First-principles data

Compound	Symmetry	System	Functional	Remark	Formation energy per atom [eV atom⁻¹]	expt.
CaTiF₆	R3̄	-	PBEsol	-	-3.63	-
Fe2Ir	Cmcm	-	r2SCAN	-	-0.16	-
ZnGeAs2	R3m	-	r2SCAN	doubtful	-0.16	ZnGeAs2 (I-42d): formation enthalpy = -73.2 kJ/mol
Ba₂AgO₂Br	R3̄m	-	r2SCAN+rVV10	-	-2.17	-
SrMgZn₂In	Imm2	-	r2SCAN	-	-0.27	-
CaPdPb	Pnma	-	r2SCAN	-	-0.70	-
Li2CaZrCl8	P-1	-	r2SCAN+rVV10	-	-2.28	-
AuCl₃	P2₁/c	-	B3LYP	it relaxed far from the starting structure	-0.34	formation enthalpy = -118.4 kJ/mol (298 K)
LiSmTe₂	R3̄m	-	r2SCAN	-	-1.54	-
Ba₃Pt₂Sn₄	C2/m	-	r2SCAN	-	-0.82	-
YMgPd2	P4/mmm	-	r2SCAN	-	-0.78	-
MoTc₂C₂	P6̄m2	-	r2SCAN	-	-0.10	-
CoSn-type RhPb	-	-	r2SCAN+rVV10, corrected for spin-orbit coupling	-	-0.11	formation enthalpy = -33 kJ/mol (high-temperature direct synthesis calorimetry)
Ac₂GeTe	R3̄m	-	r2SCAN+rVV10	-	-1.45	-
SrSbF₅	Pbcm	-	r2SCAN	-	-3.27	-
RbSrAcCl6	P-31c	-	r2SCAN+rVV10	-	-2.70	-
PbGa₂I₆	R3	-	r2SCAN+rVV10	-	-0.60	-
BaIr₂BP	I4mm	-	r2SCAN	-	-0.81	-
MgLaCo₂P₂	P3̄m1	-	SevenNet-l3i5 (machine-learned potential)	-	-0.83	-
CuGa(Te₀.₂₅S₀.₇₅)₂	I4̄2d	randomly substituted solid solution	r2SCAN+rVV10	-	-0.57	-
Sr₄Au₂In₅	P2/m	-	r2SCAN	-	-0.58	-
TiFe₂Ga	P4/mmm	-	MACE-MPA-0 (machine-learned potential)	-	-0.30	-
Mo₆AlGe	Pm3̄	-	rSCAN	doubtful: it includes the strain energy of another functional's geometry	-0.23	-
Lu₅Sn₃	P6₃/mcm	-	HSEsol	-	-0.80	-
Tl₂ZnSiTe₄	I4̄2m	-	r2SCAN+rVV10	-	-0.34	-
Si₇Ge₂Sn₅	R3m	-	WC	doubtful: it includes the strain energy of another functional's geometry	0.13	-
C₁₀H₁₀CuN₂O₄	P1̄	-	r2SCAN+rVV10	-	-0.31	-
LiCuP₂N₄	I4̄	-	r2SCAN	-	-0.62	-
C₂₂H₃₀MgO₁₀	P1̄	-	r2SCAN+rVV10	-	-0.47	-
KAsO3	P212121	-	HSE06+D3	-	-1.61	-
NbVWMo₃	P2₁/m	-	r2SCAN	-	-0.07	-
SrAu₄Zn₂Al	R3̄m	-	r2SCAN	-	-0.44	-